Experimentally, unstrained CaS (Fm-3m) has a band gap of 4.43 eV (roughly, an indirect gap between Γ and X, at an unstated temperature). rock-salt CaS (biaxial ε$_∥$ = +0.75%, (001) plane) was studied in GW (G₀W₀@PBE), where its computed energy band gap equals 4.07 eV.
Mo$_2$W [I4/mmm, tetragonal] was studied in DFT-PBE, where its elastic Debye temperature θ$_D$ equals 415.5 K.
As measured, Re (P63/mmc) at ambient pressure has a C44 of 162.5 GPa (single crystal, 298 K, adiabatic), a Poisson's ratio of 0.26 (polycrystal, 298 K), a longitudinal speed of sound of 5.36 km/s (298 K) and a Debye temperature of 430 K (compiled low-temperature limit). As measured, Re (hcp, P63/mmc) at ambient pressure has a transverse speed of sound of 2930 m/s. Within PET-OMAD-S (machine-learned potential), hcp Re (at a pressure of 8 GPa) is found to have an elastic stiffness coefficient c$_{44}$ of 145.9 GPa, a Voigt-Reuss-Hill Poisson ratio ν$_{VRH}$ of 0.322, a longitudinal wave speed c$_L$ in a polycrystal of 5.071 km/s, a transverse sound velocity v$_t$ of the polycrystalline aggregate of 2.598 km/s and an elastic Debye temperature θ$_D$ of 357.6 K.
Within DFT-PBEsol, GaCaGe [P6$_3$/mmc, hexagonal] is found to have a D$_{calc}$ of 4.70 g/cc and an electronic density of states at the Fermi level N(E$_F$) of 0.23 per eV per atom.
TiPrO$_2$N [Pna2$_1$, orthorhombic] was studied in DFT-PBE (remark: 4f moments left out), where its net magnetization equals 0.00 μB per atom.
Within r2SCAN+rVV10, Ti$_4$LiK$_3$O$_{10}$ [Cmcm, orthorhombic] is found to have a D$_{calc}$ of 3.34 g/cc and an atomization energy per atom of 5.90 eV per atom.
HgB$_2$O$_4$ [C2/c, monoclinic] was studied in DFT-r2SCAN, where its atomic volume equals 11.5 Å3/atom.
In experiments on Bi2Cs3Br9 (P-3m1), the highest zone-centre phonon is 192 cm⁻¹ (trigonal (I), powder, 300 K, Raman). Bi$_2$Cs$_3$Br$_9$ [P$\bar{3}$m1, trigonal] was studied in r2SCAN+rVV10 (remark: without LO-TO splitting), where its highest phonon wavenumber at q = 0 (without LO–TO splitting) equals 195 1/cm.
IrTh [Cmcm, orthorhombic] was studied in DFT-PBEsol, where its D$_{calc}$ equals 15.51 g/cc and its electronic density of states at the Fermi level N(E$_F$) equals 0.62 per eV per atom.
Within PET-OMAD-S (machine-learned potential), D022 Al$_3$Ti [I4/mmm, tetragonal] (at a pressure of 1.5 GPa) is found to have an atomic volume of 15.4 Å3/atom.
3R β-CuSCN [R3m] was studied in r2SCAN, of the electrons alone, where its optical birefringence equals 0.568 and its refractive index equals 2.159.
Mn2FeCrO6 [R3] was studied in DFT-r2SCAN, where its maximum local moment m$_{max}$ equals 3.67 μB, its μ$_{0M}$ equals 0.71 T and its energetic preference for ferromagnetism over the lowest-lying alternative ordering equals -157 meV per magnetic atom.
Zr$_2$BBr$_2$ [R$\bar{3}$m, rhombohedral] was studied in r2SCAN+rVV10, where its mean plasma frequency ω$_p$,∥ parallel to the layers equals 4.37 eV.
Within DFT-HSE06, ReNbO$_6$ [P2$_1$/m, monoclinic] is found to have a computed smallest valence-to-conduction band separation at the same k-point of 3.88 eV.
Within r2SCAN+rVV10, CsSiBr$_3$ [R$\bar{3}$m, rhombohedral] is found to have a net magnetization of 0.00 μB per atom.
In the lab, Sm2O3 (C2/m) shows a volume of 14.97 Å³/atom (diffraction). Sm$_2$O$_3$ [P6$_3$22, hexagonal] was studied in DFT-r2SCAN, where its atomic volume equals 16.7 Å3/atom.
Within DFT-r2SCAN, Ga$_2$CuLi [Fm$\bar{3}$m, cubic] is found to have a net magnetization of 0.00 μB per atom.
HgF$_3$ [Pm$\bar{3}$m, cubic] was studied in DFT-PBE, where its D$_{calc}$ equals 5.34 g/cc, its energy relative to competing phases equals -62 meV/atom, its atomization energy per atom equals 2.02 eV per atom and its electronic density of states at the Fermi level N(E$_F$) equals 0.26 per eV per atom.
When unstrained CdS (greenockite, P63mc) is measured, the thermal conductivity is 14 W/(m K) (in the basal plane) and the thermal conductivity is 16 W/(m K) (along c). When unstrained CdS (hawleyite, F-43m) is measured, the refractive index is 2.5 (at 589 nm). When unstrained CdS (phase not stated) is measured, the thermal conductivity is 0.16 W/(cm K), or 16 W/(m K) (300 K, lattice part). When unstrained CdS (zincblende, F-43m) is measured, the electronic permittivity is 5.27. zinc-blende CdS (biaxial ε$_∥$ = +4.5%, (001) plane) was studied in DFT-PBEsol (remark: doubtful), where its orientationally averaged electronic relative permittivity ε$_r$,∞ equals 6.617, its Tr(κ$_L$)/3 at 300 K equals 14.64 W m-1 K-1, its κ$_L$ perpendicular to c at 300 K equals 15.64 W m-1 K-1, its phonon thermal conductivity along the c-axis at 300 K equals 12.62 W m-1 K-1, its average lattice thermal conductivity of the isotopically pure crystal at 300 K equals 15.37 W m-1 K-1 and its directionally averaged long-wavelength refractive index equals 2.572.
Within r2SCAN+U, CsCrMo$_2$O$_8$ [P$\bar{3}$m1, trigonal] is found to have a D$_{calc}$ of 3.74 g/cc and an energy relative to competing phases of -23 meV/atom.
Within r2SCAN+rVV10, K$_3$Te$_2$Se [P$\bar{6}$2m, hexagonal] is found to have a net magnetization of 0.00 μB per atom.
NiBaC$_2$ [I$\bar{4}$m2, tetragonal] was studied in DFT-r2SCAN, where its formation energy per atom equals -0.09 eV per atom.
Within DFT-r2SCAN, CaC$_2$ [I4/mmm, tetragonal] (biaxial ε$_∥$ = +0.8%, (100) plane) is found to have a total energy per atom referenced to zero strain of 1.011 meV/atom and a direction-averaged in-plane stress σ$_{ip}$ (positive for tension) of 1.356 GPa.
Experimentally, Pt3Li2B (P4332) has a volume of 12.84 Å³/atom (diffraction). Within DFT-r2SCAN, Pt$_3$Li$_2$B [P4$_3$32, cubic] is found to have an atomic volume of 13.0 Å3/atom.
Within DFT-r2SCAN, Mn$_4$BaAs$_3$ [P4/mmm, tetragonal] is found to have a maximum local moment m$_{max}$ of 3.85 μB, a μ$_{0M}$ of 0.00 T, a magnitude of the spin polarization at the Fermi level of 0.0 % and an energetic preference for ferromagnetism over the lowest-lying alternative ordering of -303.4 meV per magnetic atom.
Within PBEsol, harmonic, hexagonal YAlO3 [P63/mmc] (at: M) is found to have a softest optical mode frequency at q = 0 in GGA-PBEsol (negative if unstable) of 112 1/cm, a highest Γ-point phonon frequency without LO-TO splitting (PBEsol) of 849 1/cm, a minimum phonon wavenumber over wave vectors that double the unit cell (DFT-PBEsol, negative when imaginary) of -107 1/cm, a PBEsol minimum phonon frequency ω$_{min}$ (negative if imaginary, otherwise set to 0) of -115 1/cm, a highest phonon frequency calculated with PBEsol of 849 1/cm and a GGA-PBEsol frequency ω of the lowest phonon branch at q = M (imaginary values listed as negative) of -107 1/cm.
Within DFT-r2SCAN, B$_3$PO$_3$ [R3, rhombohedral] is found to have a formation energy per atom of -1.64 eV per atom.
CrTlBr$_3$ [C2/c, monoclinic] was studied in r2SCAN+rVV10, where its maximum local moment m$_{max}$ equals 3.48 μB, its μ$_{0M}$ equals 0.00 T and its energetic preference for ferromagnetism over the lowest-lying alternative ordering equals -33 meV per magnetic atom.
NiAs-type TiS was studied in PET-OMAD-S (machine-learned potential) (remark: without LO-TO splitting), where its highest phonon wavenumber at q = 0 (without LO–TO splitting) equals 355 1/cm.
Within PBEsol with the coupling to phonons, GaSc$_3$O [Pm$\bar{3}$m, cubic] is found to have a Sommerfeld constant γ of 9.08 mJ/(mol K²).
Within r2SCAN+rVV10, CaNa$_2$Sb$_2$ [P4/mbm, tetragonal] is found to have a net magnetization of 0.00 μB per atom.
BiSr$_2$TlS$_4$ [P2$_1$/m, monoclinic] was studied in r2SCAN+rVV10, where its formation energy per atom equals -1.47 eV per atom.